Simulation summary

hybrid DFT (HSE06) predicts that monoclinic C8H7N3O (No. 14) has a calculated band gap of 4.24 eV.
r2SCAN+U predicts that trigonal Ac1 Cr1 Ge1 O6 (No. 163) has a calculated band gap of 0.87 eV.
r2SCAN+rVV10 predicts that tetragonal ordered HgS0.5Te0.5 (No. 115) (+2% (001) biaxial strain) has a calculated band gap of 0.00 eV.
hybrid DFT (HSE06) gives tetragonal Fe1 Ir2 Ni1 (No. 139) a calculated band gap of 0.00 eV.
hybrid DFT (HSE06) predicts that hexagonal Cu1 Ge1 Hf1 (No. 186) (cell parameters taken from HfCuSn) has a calculated band gap of 0.00 eV.
DFT (r2SCAN) predicts that trigonal O6 Te1 Tl1 V1 (No. 149) has a calculated band gap of 0.49 eV.
As measured, unstrained CaO (Fm-3m) has a band gap of 7.0 eV. PBE0 gives calcia (CaO) (under uniaxial strain of +1.2% in the [110] direction) a calculated band gap of 6.00 eV.
hybrid DFT (HSE06) gives triclinic Cl6 Np2 Rb1 (No. 2) a calculated band gap of 2.24 eV.
optB88-vdW gives trigonal Cu2 Zn3 (No. 164) a calculated band gap of 0.00 eV.
hybrid DFT (HSE06) predicts that tetragonal As1 Cu1 In2 Te2 (No. 119) has a calculated band gap of 0.63 eV.
Experimentally, NbTe2 (C2/m) has a band gap of 0 eV (a metal, no gap). hybrid DFT (HSE06) gives rhombohedral niobium(IV) telluride (NbTe2) (No. 160) a calculated band gap of 0.00 eV.
DFT (r2SCAN) predicts that cubic O6 Ra2 Re1 Sm1 (No. 225) (remark: 4f levels left out) has a calculated band gap of 0.00 eV.
When unstrained TeO3 (R-3c) is measured, the optical gap is 3.1 eV (at an unstated temperature, by diffuse reflectance). GW (G₀W₀@HSE06) gives rhombohedral tellurium(VI) oxide (TeO3) (No. 167) (under uniaxial strain of +1.6% in the [0001] direction, other dimensions fixed) a calculated band gap of 3.66 eV.
DFT-PBEsol gives hexagonal As3 In1 Ti4 (No. 194) (+2% (11-20) biaxial strain) a calculated band gap of 0.00 eV.
hybrid DFT (HSE06) predicts that monoclinic In5 S8 Tl1 (No. 8) has a calculated band gap of 2.56 eV.
hybrid DFT (HSE06) gives Ca6HfO8 (Fm-3m) a calculated band gap of 5.85 eV.
PBE0-1/3 predicts that Ca4Sn2S3O5 (Pm) (-0.5% biaxial strain in the (001) plane) has a calculated band gap of 3.21 eV.
Measurements on Al2 O7 Si1 Sr2 (tetragonal, P-421m) find an optical gap of 5.72 eV (powder, host absorption edge, undoped, diffuse reflectance). hybrid DFT (HSE06) gives monoclinic Al2 O7 Si1 Sr2 (No. 4) a calculated band gap of 5.98 eV.
hybrid DFT (HSE06) predicts that a sheet of MnGeS4 (C2/m) (2 layers) (remark: doubtful) has a calculated band gap of 0.37 eV.
DFT (r2SCAN) gives tetragonal Mg1 Pd1 (No. 123) a calculated band gap of 0.00 eV.
hybrid DFT (HSE06) predicts that orthorhombic Li1 Na1 O7 Ti3 (No. 69) has a calculated band gap of 4.30 eV.
As measured, Al2O3 (phase not stated) has a band gap of 8.8 eV (direct). LAK gives monoclinic aluminium oxide (Al2O3) (No. 15) a calculated band gap of 5.43 eV.
r2SCAN+U+rVV10 gives monoclinic Fe1 O6 Si2 Zn1 (No. 15) a calculated band gap of 2.47 eV.
hybrid DFT (HSE06) gives orthorhombic Br4 Cl3 Cs3 Pb2 (No. 44) a calculated band gap of 2.74 eV.
hybrid DFT (HSE06) gives monoclinic Co1 Cu3 F12 Rb2 (No. 12) a calculated band gap of 0.13 eV.
hybrid DFT (HSE06) predicts that InWOF2 (P4/mmm) has a calculated band gap of 0.34 eV.
DFT (r2SCAN) gives rhombohedral ordered Mg0.2Zn0.8Se0.4Te0.6 (No. 160) (under uniaxial strain of -2% in the [11-20] direction) a calculated band gap of 1.06 eV.
hybrid DFT (HSE06) predicts that trigonal At6 Ti1 V1 (No. 162) has a calculated band gap of 1.20 eV.
When BaO (rocksalt, Fm-3m) is measured, the band gap is 4.0 eV. hybrid DFT (HSE06) gives hexagonal barium monoxide (BaO) (No. 194) a calculated band gap of 3.49 eV.
hybrid DFT (HSE06) predicts that tetragonal ordered CdSn0.5Si0.5P2 (No. 82) has a calculated band gap of 1.96 eV.
DFT-PBEsol gives Y2TiInN (P4/mmm) (on the lattice of Y2HfInN) a calculated band gap of 0.00 eV.
Experiment gives CsK2Sb (Fm-3m) a band gap of 1.0 eV (cubic, p-type photocathode). hybrid DFT (HSE06) gives cubic potassium cesium antimonide (CsK2Sb) (No. 225) a calculated band gap of 1.77 eV.